Experimental results

Experiment gives SmAuPb (CaIn2 type, P63/mmc, Z = 2, X-ray powder diffraction) a cell volume V of 147.5 Å³. Experiment gives La2SrCu2O6 (I4/mmm, 22 atoms per cell) a cell volume V of 297.8 Å³. Experiments find that Na3ScF6 (P21/c, Z = 2, diffraction) has a cell volume V of 264 Å³. Experiment gives Ba3(AsO4)2 (trigonal, R-3m, hexagonal axes, Z = 3) a cell volume V of 607.1 Å³. Experiment gives Cs2KFeC6N6 (P21/c, Z = 2, diffraction) a cell volume V of 669.5 Å³. Experiments find that GeO2 (P42/mnm, Z = 2, diffraction) has a cell volume V of 55.57 Å³. Experiment gives K3VO8 (I-42m, Z = 2, powder diffraction) a cell volume V of 344.6 Å³. Experiments find that Fe7P8O28 (C2221, Z = 4, 293 K, diffraction) has a cell volume V of 1935 Å³. Experiments find that Ba3V2O8 (R-3m, hexagonal axes, Z = 3, powder X-ray diffraction) has a cell volume V of 616.2 Å³. Experiment gives C3H2OS (C2221, Z = 16, 293 K, diffraction) a cell volume V of 1257 Å³. Experiments find that CdAs2 (tetragonal, I4122, Z = 4, 300 K) has a cell volume V of 296 Å³. Experiments find that Tm2Ge2O7 (P41212, 44 atoms per cell) has a cell volume V of 560 Å³.